Simulation summary

r2SCAN, quasi-harmonic to first order, at constant pressure, with the electrons' part, if any gives C15 CaNi2 (Fd-3m) a r2SCAN isobaric heat capacity at 300 K of 73.8 J/(mol K).
PBEsol+DMFT predicts that MnCu4S5 (I-4) (+2% biaxial strain in the (001) plane) has a Sommerfeld parameter γ of 25.53 mJ/(mol K²).
r2SCAN+rVV10 predicts that CdHg2Te3 (Cc, monoclinic) has a vib. entropy (50 K) of 86.4 J/(mol K), a vib. entropy (100 K) of 162.6 J/(mol K), a vib. entropy (200 K) of 256.8 J/(mol K), a vib. entropy (298 K) of 315.0 J/(mol K), a vib. entropy (600 K) of 418.2 J/(mol K) and a vib. entropy (1000 K) of 494.4 J/(mol K).
r2SCAN+rVV10 predicts that amorphous Si75P11Mg8K6 oxide (remark: a learned potential made the glass) has a vibrational contribution to the entropy at 300 K of 1.82 k_B per atom and a ZPVE of 101 meV/atom.
r2SCAN+rVV10 predicts that InAu2Te3 (Cc, monoclinic) has a heat capacity C_v at 50 K of 82.8 J/(mol K), a heat capacity C_v at 100 K of 123.6 J/(mol K), a heat capacity C_v at 200 K of 142.2 J/(mol K), a heat capacity C_v at 298 K of 146.4 J/(mol K), a heat capacity C_v at 600 K of 148.8 J/(mol K) and a heat capacity C_v at 1000 K of 149.4 J/(mol K).
PBEsol+DMFT gives TcCsBr6 (R-3m, rhombohedral) (cell parameters taken from CsTcCl6) a Sommerfeld parameter γ of 43.256 mJ/(mol K²).
r2SCAN meta-GGA predicts that VTi3N4 (Pm-3m, cubic) has a vib. entropy (50 K) of 1.6 J/(mol K), a vib. entropy (100 K) of 18.4 J/(mol K), a vib. entropy (200 K) of 71.2 J/(mol K), a vib. entropy (298 K) of 122.4 J/(mol K), a vib. entropy (600 K) of 240.0 J/(mol K) and a vib. entropy (1000 K) of 336.8 J/(mol K).
PBEsol+DMFT predicts that NiSi2P3 (Imm2) (+3% uniaxial strain along [001], other dimensions held) has a Sommerfeld parameter γ of 3.882 mJ/(mol K²).
r2SCAN meta-GGA predicts that BeKP3O9 (P2_12_12_1, orthorhombic) has a vib. entropy (50 K) of 21 J/(mol K), a vib. entropy (100 K) of 66 J/(mol K), a vib. entropy (200 K) of 153 J/(mol K), a vib. entropy (298 K) of 227 J/(mol K), a vib. entropy (600 K) of 406 J/(mol K) and a vib. entropy (1000 K) of 564 J/(mol K).
r2SCAN meta-GGA gives ReYbCa2O6 (P2_1/c, monoclinic) a formation energy relative to the convex hull of 11 meV/atom, a cohesive energy (E_coh) of 5.91 eV/atom, a total DOS at the Fermi energy of 0.25 per eV per atom, a band value of the electronic specific heat coefficient of 5.8 mJ/(mol K²), a density of 7.01 g/cm^3 and a formation energy with SOC of -2.838 eV/atom.
a learned potential, harmonic, on a structure that the potential relaxed and DFT didn't gives BaSiBi2 (P2_1, monoclinic) an upper edge divided by lower edge of the lowest-frequency gap in the phonon spectrum computed with a machine-learning force field (1 without a gap) of 1, a zero-point vibrational energy (ZPVE) from a machine-learning interatomic potential of 24.7 meV/atom and a vibrational contribution to the entropy at T = 298 K (ML potential) of 186.4 J/(mol K).
DFT (PBEsol) predicts that Al5Mo3 (Cmmm, orthorhombic) has a lowest optical-branch frequency at the BZ center (negative for an imaginary mode) of 111.9 cm^-1, a mean coefficient of linear thermal expansion at T = 300 K of 9.240 ×10⁻⁶ K⁻¹, a Grüneisen constant γ at 300 K of 1.828, a heat capacity at 300 K under constant pressure of 183.12 J/(mol K) and an entropy at 298.15 K of 202.48 J/(mol K).
r2SCAN+rVV10 predicts that Ag2Rb2CsCl7 (I4/mmm, tetragonal) has a formation energy relative to the convex hull of 5 meV/atom, a cohesive energy (E_coh) of 3.03 eV/atom, a total DOS at the Fermi energy of 0.18 per eV per atom, a band value of the electronic specific heat coefficient of 5.2 mJ/(mol K²) and a density of 3.78 g/cm^3.
r2SCAN+rVV10 gives CsLa2CuSe4 (Cmcm) a vib. entropy (50 K) of 54.4 J/(mol K), a vib. entropy (100 K) of 143.2 J/(mol K), a vib. entropy (200 K) of 264.0 J/(mol K), a vib. entropy (298 K) of 340.8 J/(mol K), a vib. entropy (600 K) of 477.6 J/(mol K) and a vib. entropy (1000 K) of 579.2 J/(mol K).
r2SCAN meta-GGA gives Y10Al3Bi3 (P-62m) a formation energy relative to the convex hull of 3 meV/atom, a cohesive energy (E_coh) of 4.32 eV/atom, a total DOS at the Fermi energy of 0.57 per eV per atom, a band value of the electronic specific heat coefficient of 21.4 mJ/(mol K²), a density of 5.83 g/cm^3 and a formation energy with SOC of -0.623 eV/atom.
r2SCAN meta-GGA predicts that Pt3BaGe2 (C2/m, monoclinic) has a formation energy relative to the convex hull of 69 meV/atom, a cohesive energy (E_coh) of 5.17 eV/atom, a total DOS at the Fermi energy of 0.40 per eV per atom, a band value of the electronic specific heat coefficient of 5.64 mJ/(mol K²), a density of 12.31 g/cm^3 and a formation energy with SOC of -0.670 eV/atom.
r2SCAN meta-GGA gives Pt3Fe (Pmmm, orthorhombic) a formation energy relative to the convex hull of 73 meV/atom, a cohesive energy (E_coh) of 5.65 eV/atom, a total DOS at the Fermi energy of 0.73 per eV per atom, a band value of the electronic specific heat coefficient of 6.88 mJ/(mol K²), a density of 18.1 g/cm^3 and a formation energy with SOC of -0.209 eV/atom. Measurements on Pt3Fe (Pm-3m) find a formation enthalpy of -82.78 kJ/mol, or -0.2145 eV/atom (high-temperature direct synthesis calorimetry). Measurements on Pt3Fe (isoferroplatinum, Pm-3m) find a density of 18.42 g/cm³ (calculated from X-ray cell).
r2SCAN meta-GGA predicts that Au-substituted Cu6Sn5 (2 of 12 Cu sites) has a volumetric change from elements to compound of -4.53 %, an enthalpy of formation from the elements of -0.0603 eV/atom and an energy above competing phases of 0.015 eV/atom.
r2SCAN meta-GGA predicts that Sc4NS2 (Cmmm) has a formation energy relative to the convex hull of 89 meV/atom, a cohesive energy (E_coh) of 5.58 eV/atom, a total DOS at the Fermi energy of 0.40 per eV per atom, a band value of the electronic specific heat coefficient of 6.58 mJ/(mol K²) and a density of 3.44 g/cm^3.
r2SCAN+rVV10 gives UCdRb2Te4 (P2/m, monoclinic) a formation energy relative to the convex hull of 48 meV/atom, a cohesive energy (E_coh) of 3.37 eV/atom, a total DOS at the Fermi energy of 0.28 per eV per atom, a band value of the electronic specific heat coefficient of 5.28 mJ/(mol K²), a density of 5.83 g/cm^3 and a formation energy with SOC of -0.995 eV/atom.
r2SCAN meta-GGA gives Ga2CrTi8 (Immm, orthorhombic) a formation energy relative to the convex hull of 65 meV/atom, a cohesive energy (E_coh) of 4.43 eV/atom, a total DOS at the Fermi energy of 0.73 per eV per atom, a band value of the electronic specific heat coefficient of 18.9 mJ/(mol K²) and a density of 5.29 g/cm^3.
r2SCAN meta-GGA predicts that Sc2YLa (Cmmm, orthorhombic) has a formation energy relative to the convex hull of 90 meV/atom, a cohesive energy (E_coh) of 3.94 eV/atom, a total DOS at the Fermi energy of 1.28 per eV per atom, a band value of the electronic specific heat coefficient of 12.12 mJ/(mol K²) and a density of 4.48 g/cm^3.
r2SCAN meta-GGA gives mawsonite SnFe2Cu6S8 a vib. entropy (50 K) of 60 J/(mol K), a vib. entropy (100 K) of 178 J/(mol K), a vib. entropy (200 K) of 381 J/(mol K), a vib. entropy (298 K) of 529 J/(mol K), a vib. entropy (600 K) of 811 J/(mol K) and a vib. entropy (1000 K) of 1023 J/(mol K).
r2SCAN meta-GGA gives MnCuNa2S4 (C2, monoclinic) a formation energy relative to the convex hull of 116 meV/atom, a cohesive energy (E_coh) of 3.43 eV/atom, a total DOS at the Fermi energy of 0.11 per eV per atom, a band value of the electronic specific heat coefficient of 2.08 mJ/(mol K²) and a density of 2.88 g/cm^3.
r2SCAN meta-GGA gives CaZn7O8 (P3m1) a vib. entropy (50 K) of 29 J/(mol K), a vib. entropy (100 K) of 101 J/(mol K), a vib. entropy (200 K) of 240 J/(mol K), a vib. entropy (298 K) of 357 J/(mol K), a vib. entropy (600 K) of 603 J/(mol K) and a vib. entropy (1000 K) of 800 J/(mol K).
PBEsol+DMFT gives Nb4B2SnS (P-6m2, hexagonal) a Sommerfeld parameter γ of 8.144 mJ/(mol K²).
PBEsol+DMFT gives GaMgNiRu (F-43m, cubic) a Sommerfeld parameter γ of 4.648 mJ/(mol K²).
r2SCAN meta-GGA gives Heusler InPd2Lu a formation energy relative to the convex hull of 0.0 meV/atom, a cohesive energy (E_coh) of 4.62 eV/atom, a total DOS at the Fermi energy of 0.43 per eV per atom, a band value of the electronic specific heat coefficient of 4.08 mJ/(mol K²) and a density of 11.29 g/cm^3.
PBEsol+DMFT predicts that TaCo3 (P63/mmc) has a Sommerfeld parameter γ of 10.968 mJ/(mol K²).
r2SCAN meta-GGA gives Zn2Pd9Y (P4/mmm, tetragonal) a formation energy relative to the convex hull of 47 meV/atom, a cohesive energy (E_coh) of 4.15 eV/atom, a total DOS at the Fermi energy of 0.94 per eV per atom, a band value of the electronic specific heat coefficient of 26.5 mJ/(mol K²) and a density of 10.55 g/cm^3.
r2SCAN meta-GGA gives Rh3BaGe2 (P6/mmm, hexagonal) a formation energy relative to the convex hull of 6 meV/atom, a cohesive energy (E_coh) of 5.06 eV/atom, a total DOS at the Fermi energy of 0.27 per eV per atom, a band value of the electronic specific heat coefficient of 3.84 mJ/(mol K²) and a density of 8.94 g/cm^3.
r2SCAN meta-GGA predicts that Y2Pd3CuGa4 (P-4m2) has a formation energy relative to the convex hull of 36 meV/atom, a cohesive energy (E_coh) of 4.31 eV/atom, a total DOS at the Fermi energy of 0.59 per eV per atom, a band value of the electronic specific heat coefficient of 13.9 mJ/(mol K²) and a density of 7.72 g/cm^3.